Compound & Symmetry & Case & Functional & Atomic volume [Å^3/atom] & experiment \\
\hline
Zr7Ti2O9 & P-62m & - & r²SCAN+U & 12.4 & - \\
Zr4CSb2P & #164 & - & r2SCAN & 19.6 & - \\
Ba2AuO2Cl & #166 & ε_biax = +2% in the (11-20) plane & r2SCAN & 26.5 & - \\
Zr4RuRh & #123 & - & r2SCAN & 19.1 & - \\
Hf3PtSe7Te & P3m1 & - & rev-vdW-DF2 & 24.8 & - \\
SrWO2N & #1 & - & r2SCAN & 12.6 & - \\
MgGeO3 & #146 & ε_biax = -1.2% in the (0001) plane & HSE06 & 9.3 & unstrained MgGeO3 (C2/c): volume 10.88 Å³/atom (293 K, diffraction) \\
V2Ni5Rh2 & #2 & - & r2SCAN & 11.7 & - \\
Ba3N & #182 & - & r2SCAN & 37.9 & - \\
Ca2RuSn3 & #194 & - & r2SCAN & 23.3 & - \\
AuU(PO4)2 & C2/m & - & r²SCAN+U & 17.9 & - \\
CoB & #62 & ε_biax = -0.75% in the (100) plane & r2SCAN & 7.5 & unstrained CoB (Pnma): volume 7.86 Å³/atom (diffraction) \\
TcPd2PtO6 & #65 & - & PBEsol & 11.1 & - \\
Mn2InB2 & #65 & - & PBEsol & 10.2 & - \\
Y4Au3Zn & #123 & - & HSE06 & 23.1 & - \\
Ba3Sc2V2P2O5 & I4/mmm & - & r2SCAN & 17.5 & - \\